Simulation summary

Experimentally, Na (Im-3m) has a volume of 37.71 Å³/atom (5 K, diffraction). EAM (force field) predicts that cubic sodium (Na) (space group Im-3m) has a V/N of 39.5 Å³/atom.

GGA-PBE predicts that Y4AsP2 (space group P4/mmm) has a V/N of 25.8 Å³/atom.